Simulation summary

PBEsol run on VO2At (space group Cmcm) (remark: doubtful: it includes the strain energy of another functional's geometry) finished: ΔHf = -1.81 eV/atom
r²SCAN run on La-Y-In compound La8YIn2 (space group Immm) finished: ΔHf = -0.20 eV/atom
r²SCAN run on zirconium iron silicide (Zr2FeSi3) (space group P63/mmc) finished: ΔHf = -0.59 eV/atom
r²SCAN run on Zr-Ti-Zn compound ZrTiZn17 (space group R3m) finished: ΔHf = -0.13 eV/atom
r2SCAN+rVV10 run on yttrium bismuth hafnium oxide (YBiHfO5) (space group P21/c) finished: ΔHf = -3.08 eV/atom
r2SCAN+rVV10 run on thallium cerium aluminum selenide (TlCeAlSe4) (space group P21/m) finished: ΔHf = -1.23 eV/atom
LDA run on zirconium cobalt arsenide (ZrCoAs) (space group P4/nmm) (remark: doubtful: it includes the strain energy of another functional's geometry) finished: ΔHf = -0.27 eV/atom
r2SCAN+rVV10 run on AgPI3 (space group P-1) finished: ΔHf = -0.10 eV/atom
optB86b-vdW run on γ-CsPbI3 (space group Pnma) finished: ΔHf = -1.04 eV/atom; vs measured: formation enthalpy -538.9 kJ/mol (solution calorimetry in DMSO)
r²SCAN run on calcium bismuth titanium oxide (CaBiTiO5) (space group P21/c) finished: ΔHf = -2.43 eV/atom
r2SCAN+rVV10 run on Co-Ni compound CoNi4 (space group I4/mmm) finished: ΔHf = -0.01 eV/atom
PBEsol run on Mg4SiGeO8 (space group F-43m) finished: ΔHf = -2.61 eV/atom
r²SCAN run on Co-Ru-Cu compound CoRu3Cu4 (space group P4mm) finished: ΔHf = 0.19 eV/atom
r²SCAN run on Sc-Zr-Al compound Sc2Zr5Al (space group Amm2) finished: ΔHf = -0.08 eV/atom
r²SCAN run on Cu2HgSnTe3Se (space group Cm) finished: ΔHf = -0.22 eV/atom
r²SCAN run on ScTa2Ru2 (space group Cmcm) finished: ΔHf = -0.48 eV/atom
HSE06 run on V2Nb2MoWP6 (space group R3) finished: ΔHf = -0.89 eV/atom
HSE06 run on monoclinic silver(I) carbonate (remark: doubtful: it includes the strain energy of another functional's geometry) finished: ΔHf = -0.81 eV/atom; vs measured: formation enthalpy -506 kJ/mol, or -0.874 eV/atom (monoclinic, 298 K)
r2SCAN+rVV10 run on Tl2AsOF5 (space group I4mm) finished: ΔHf = -2.04 eV/atom
r²SCAN run on calcium niobium iridium germanide (Ca2NbIr4Ge3) (space group P-4m2) finished: ΔHf = -0.70 eV/atom
PBEsol run on yttrium aluminum gallium oxide (Y4Al3GaO12) (space group P-1) finished: ΔHf = -3.31 eV/atom
HSE06+D3(BJ) run on W3S4Se2 (space group P3m1) (remark: doubtful: it includes the strain energy of another functional's geometry) finished: ΔHf = -0.83 eV/atom
r²SCAN run on hafnium tantalum niobium carbide (HfTa2Nb3C6) (space group P4/mmm) finished: ΔHf = -0.79 eV/atom
r2SCAN+D3(BJ) run on In6N5As (space group P31m) finished: ΔHf = -0.10 eV/atom